First-principles data

RbCd₂F₆ (space group P3̄1m)
functional: r²SCAN
current spin polarization: -100 %

clinoenstatite (MgSiO3) (space group P21/c)
functional: r²SCAN
bulk modulus divided by modulus of rigidity: 1.48
longitudinal sound velocity vL: 8.30 km/s
vt: 4.95 km/s
average sound speed v_avg: 5.48 km/s
Debye temperature (ΘD): 747 K
theoretical minimum κL: 2.1 W/m·K
measured: MgSiO3 (Pbca): mean speed of sound 5.376 km/s (measured elastic constants); MgSiO3 (enstatite, Pbca): Debye temperature 719 K; MgSiO3 (perovskite, Pnma): longitudinal speed of sound 10.88 km/s (298 K), transverse speed of sound 6.69 km/s (298 K, isotropic average)

PbZrO₃ (space group Cm)
functional: r²SCAN
frequency of the most intense Raman mode: 112 cm^-1
percentage of the total Raman spectral area in the strongest line: 13
Raman efficiency of the strongest peak: 170 ×10⁻⁹ per cm per sr
Raman scattering efficiency integrated over the whole spectrum: 1300 ×10⁻⁹ per cm per sr
average ion-clamped dielectric constant: 5.51
measured: PbZrO3 (Pbam): electronic permittivity 4.8

Pt(SO₄)₂ (space group P2₁/c)
functional: HSE06
highest O on-site moment magnitude within atom-centered spheres: 0.25 Bohr magnetons
highest Pt on-site moment magnitude within atom-centered spheres: 0.19 Bohr magnetons

In₅SnTe₆ (space group P3̄m1)
functional: vdW-DF-cx
magnetic moment: 0.00 μB per atom

GeBi2Te4 (space group R-3m), +1% biaxial strain in the (10-10) plane
functional: r2SCAN+rVV10
CBM effective mass: 0.12 m0

PuRhAsH (space group P4/nmm)
functional: r²SCAN
V/N: 15.2 Å³/atom

Na₂GaMoF₈ (space group Cmmm)
functional: HSE06
calculated lowest direct bandgap: 4.29 eV